ferroelectric lithium tantalate (R3c) by DFT-LDA -> mean atomic volume 10 Å³ per atom [lab value: volume 10.57 Å³/atom (293 K, diffraction)]
La₆CuGa (I4/mmm) by r2SCAN meta-GGA -> mean atomic volume 32 Å³ per atom
MgNbRhZn (F4̄3m) by r2SCAN meta-GGA -> mean atomic volume 16 Å³ per atom
Sr₂MgAl (P4mm) by HSE06 hybrid DFT -> mean atomic volume 35 Å³ per atom